The measured ionization potential of Tl is 589 kJ/mol. Pb's ionization potential is 716 kJ/mol. Bi has an ionization potential of 703 kJ/mol. What is the ionization potential of Po? It is 812 kJ/mol. Tables give the ionization potential of At as 899 kJ/mol. In the gas phase, Rn has an ionization potential of 1037 kJ/mol as a free atom.